Ba2CdTeO6 (Fm-3m) | hybrid DFT (HSE06) | computed minimum direct band gap 2.97 eV [experimental value: Ba2CdTeO6 (I4/m): band gap 3.3 eV (powder, diffuse reflectance)]
SrGeCl4 (Pmn21) | hybrid DFT (HSE06) | computed minimum direct band gap 4.20 eV
Hg2SO4 (Pmma) | hybrid DFT (HSE06) | computed minimum direct band gap 3.64 eV
SrSiF6 (R-3) | DFT (r2SCAN) | computed minimum direct band gap 8.72 eV
MgSn2Cl6 (R3) | hybrid DFT (HSE06) | computed minimum direct band gap 4.63 eV
LiTaSiO5 (Cc) | hybrid DFT (HSE06) | computed minimum direct band gap 5.59 eV
Pb2(C2O4)Br2 (C2/m) | hybrid DFT (HSE06) | computed minimum direct band gap 4.01 eV
olivine-type Na2BeF4 | r2SCAN0 | computed minimum direct band gap 10.46 eV | crystallographic density D_x 2.58 g/cm^3 | ΔE vs. competing phases -32 meV per atom [experimental value: density 2.48 g/cm³ (γ (orthorhombic))]
CaICl (C2/m) | hybrid DFT (HSE06) | computed minimum direct band gap 5.27 eV
Cs2CuRhBr6 (Fm-3m) | hybrid DFT (HSE06) | computed minimum direct band gap 1.45 eV
KLa2CuSe6 (C2/c) | hybrid DFT (HSE06) | computed minimum direct band gap 1.56 eV
UNbO5F (P-1) | hybrid DFT (HSE06) | computed minimum direct band gap 3.78 eV
β-TaON (P21/c) | hybrid DFT (HSE06) | computed minimum direct band gap 3.37 eV [experimental value: smallest direct gap 2.67 eV (powder, optical)]
La2GeMoO8 (I-4) | hybrid DFT (HSE06) | computed minimum direct band gap 4.07 eV
ThMnAsN (P4/nmm) | DFT (r2SCAN) | computed minimum direct band gap 1.12 eV
Mg2TaN3 (Cc) | hybrid DFT (HSE06) | computed minimum direct band gap 2.56 eV | computed E_g (with SOC) 2.18 eV
Bi2P4O13 (C2/c) | DFT (r2SCAN) | computed minimum direct band gap 5.42 eV
Y4SbO4Br (Cmmm) | hybrid DFT (HSE06) | computed minimum direct band gap 2.03 eV
KH3F4 (R-3c) | hybrid DFT (HSE06) | computed minimum direct band gap 9.99 eV
calcite-type AlBO3 | hybrid DFT (HSE06) | computed minimum direct band gap 8.05 eV
MoO2Cl2 (C2/m) | DFT (PBE) | computed minimum direct band gap 2.09 eV
HgCr2O4 (Fd-3m) | DFT (PBEsol) | computed minimum direct band gap 0.50 eV
tetragonal BiOI (P4/nmm) | r2SCANh | computed minimum direct band gap 2.74 eV | computed E_g (with SOC) 2.00 eV | crystallographic density D_x 7.63 g/cm^3 | ΔE vs. competing phases -20 meV per atom [experimental value: smallest direct gap 1.94 eV (298 K, optical absorption), band gap 1.7 eV (tetragonal), density 7.922 g/cm³ (tetragonal, 298 K)]
CsLa3O5 (R3m) | DFT (r2SCAN) | computed minimum direct band gap 3.30 eV